Simulation summary

HSE06 run on PtBiAs [P213] finished: theoretical bandgap = 0.0 eV
HSE06 run on copper(II) metasilicate [Pmma] finished: theoretical bandgap = 4.6 eV; vs expt.: CuSiO3 (dehydrated dioptase, R-3): band gap = 3.52 eV (powder, 300 K, UV-VIS reflectance)
r2SCAN+rVV10 run on Cs3Ag2PuCl8 [C2/m] finished: theoretical bandgap = 1.1 eV
HSE06 run on potassium neodymium tetraphosphate [P21] (remark: 4f levels left out) finished: theoretical bandgap = 7.4 eV
HSE06 run on K2HfSb2O6 [P-3m1] finished: theoretical bandgap = 4.0 eV
HSE06 run on Ba2Bi2O5 [Ima2], -3% (001) biaxial strain finished: theoretical bandgap = 2.4 eV
HSE06 run on calcite-type cadmium(II) carbonate finished: theoretical bandgap = 4.8 eV
HSE06 run on C6H13N3O2S [P-1] finished: theoretical bandgap = 5.5 eV
HSE06 run on monazite-type terbium(III) phosphate (remark: 4f levels left out) finished: theoretical bandgap = 7.8 eV
HSE06 run on InAl2N3 (100) [Imm2], film thickness 9.6 Å finished: theoretical bandgap = 2.5 eV
HSE06 run on Dy2Pt2O7 [Fd-3m] (remark: 4f levels left out) finished: theoretical bandgap = 3.1 eV
LDA run on In4PbGe3Te4 [Cm] finished: theoretical bandgap = 0.0 eV
HSE06 run on K2PuO4(O2) [C2/m] finished: theoretical bandgap = 2.6 eV
r2SCAN run on Ba2CuZn7 [P-4m2] finished: theoretical bandgap = 0.0 eV
DD-RSH-CAM with spin-orbit coupling run on HgCd3Te4 [P-43m] finished: theoretical bandgap = 1.1 eV; vs expt.: Cd0.75Hg0.25Te (alloy, F-43m): optical gap = 1.15 eV (film, electrodeposited as x = 0.72, annealed at 300 C with Hg loss, optical absorption)
HSE06 run on Ba2InAsO [P21/m] finished: theoretical bandgap = 1.0 eV